Calculated properties

formula & symmetry & case & theory & volume [Å³/atom] & expt. \\
\hline
FeCoPt₂ & #139 & - & r2SCAN & 13.7 & - \\
C₂₄H₃₀F₈N₂O₆ & #2 & - & r2SCAN+rVV10 & 9.1 & - \\
RbLi₃Se₂ & #12 & - & r2SCAN+rVV10 & 22.9 & - \\
HfPtSSe3 & Cm & - & rev-vdW-DF2 & 22.4 & - \\
B5As4P & R3m & - & HSE06+D3 & 12.8 & - \\
Pb2EuSbO6 & R-3 & - & r2SCAN & 14.8 & - \\
Sc₂InN₃ & #164 & at 2 GPa & r2SCAN & 11.8 & - \\
YbCuAs2 & P4/nmm & - & r2SCAN & 18.5 & volume = 17.98 Å³/atom (diffraction) \\
Na₂PbSnCl₆ & #146 & -1% uniaxial strain along [0001] & CHGNet 0.3.0 (machine-learned potential) & 28.7 & - \\
BaCu₂SiSeS₃ & #1 & - & r2SCAN & 22.9 & - \\
ZnIn₂Ga₈ & #123 & - & r2SCAN & 19.9 & - \\
Ga₃BSb₄ & #160 & - & r2SCAN & 26.1 & - \\